Computed values

type-I clathrate Sn [Pm-3n]; r2SCAN meta-GGA; enthalpy of formation: 0.04 eV atom⁻¹; vs experiment: Sn (α, cubic, Fd-3m): formation enthalpy -2 kJ/mol (relative to β-Sn)
β-Ta2N; r2SCAN+rVV10; enthalpy of formation: -1.09 eV atom⁻¹; vs experiment: formation enthalpy -270.7 kJ/mol (298.15 K, combustion bomb calorimetry)